First-principles data

chalcopyrite silver gallium telluride; r2SCAN meta-GGA; lattice constant a: 6.364 Å; lattice constant c: 12.13 Å; density: 5.852 g/cm³; mean distance to the nearest neighbour: 2.679 Å; vs experiment: a = 6.301, c = 11.96 Å (chalcopyrite, 298 K), density 6.05 g/cm³ (chalcopyrite, X-ray)
CoCuP$_{2}$Zr$_{4}$ (Pm); r2SCAN meta-GGA; elastic constant (C46): 10.3 GPa
CaO$_{2}$ (001) [I4/mmm] covered by In$_{2}$Si$_{2}$O$_{7}$ (110) [C2/m]; r2SCAN+rVV10; work of separation: 0.96 J/m²; shortest distance across: 2.11 Å; interface dipole: 0.88 eV
AgI$_{4}$ (P1); r2SCAN+rVV10; cohesive energy: 1.89 eV/atom; density: 5.29 g/cm³; formation energy with spin-orbit coupling: -0.084 eV/atom
BaSr(CN2)2 (P4/nbm); an estimate of Ce³⁺'s light (PBEsol ΔSCF and a learned potential's force constants, scaled to measurement); estimated energy of Ce³⁺'s 5d-4f emission: 2.13 eV
Bi$_{3}$LuSr$_{3}$ (P2$_{1}$3), temperature: 300; derived from AMSET without the carriers' screening of phonons (r2SCAN's bands fitted to HSE06's, with spin-orbit coupling), and from the phonons' Boltzmann equation (r2SCAN+rVV10); peak figure of merit with electrons at 600 K for the lattice scaled from 300 K: 0.96
GaInS$_{3}$ (Cmc2$_{1}$), (010)-oriented surface, top layer S, then S and Ga; r2SCAN+rVV10; cleavage energy: 17.2 meV/Å²; tensile surface stress averaged over directions: 0.0 N/m
Ir$_{6}$TiW (P4/mmm); r2SCAN meta-GGA; interband ε2 (0.5 eV): 15; interband ε2 (0.75 eV): 27; interband ε2 (1 eV): 29; interband ε2 (1.25 eV): 44; interband ε2 (1.5 eV): 38; interband ε2 (2 eV): 50
ordered Cd$_{0.6}$Hg$_{0.4}$S$_{0.6}$Se$_{0.4}$ (R3m); HISS; calculated band gap: 1.15 eV
LaSnTi (P4/nmm); r2SCAN meta-GGA; states at the Fermi level: 0.61 per eV per atom
Ca$_{3}$S$_{2}$Te (P$\bar{3}$m1), at 300 K; r2SCAN+rVV10; lattice thermal conductivity (a): 7.1 W/(m K); lattice thermal conductivity (b): 7.1 W/(m K); lattice thermal conductivity (c): 5.6 W/(m K)
Na2ZnSi3O8 (P21); r2SCAN meta-GGA; field gradient Vzz (Zn): 4.68 ×10²¹ V/m²; field gradient's asymmetry (Zn): 0.31; quadrupole coupling size (Zn): 13.8 MHz; highest NQR line (Zn): 4.07 MHz
C$_{4}$H$_{6}$O$_{3}$S$_{2}$ (P2$_{1}$/c); r2SCAN+rVV10; nearest neighbours (H–O): 1.01 Å; nearest neighbours (C–H): 1.09 Å; nearest neighbours (C–O): 1.23 Å; nearest neighbours (C–S): 1.64 Å
Li2YbGeOS3 (Cm); r2SCAN meta-GGA; quadrupole coupling size (Ge): 15.0 MHz; highest NQR line (Ge): 2.33 MHz; field gradient Vzz (O): 8.90 ×10²¹ V/m²; field gradient's asymmetry (O): 0.06; quadrupole coupling size (O): 5.51 MHz; highest NQR line (O): 1.65 MHz
As$_{2}$NiU (P4/nmm); DFT (PBEsol); shear modulus: 62 GPa; Young's modulus: 161 GPa
BRb$_{3}$S$_{3}$ (P2$_{1}$/c); r2SCAN+rVV10; mean phonon frequency (Rb): 74 cm-1; mean phonon frequency (B): 619 cm-1; mean phonon frequency (S): 211 cm-1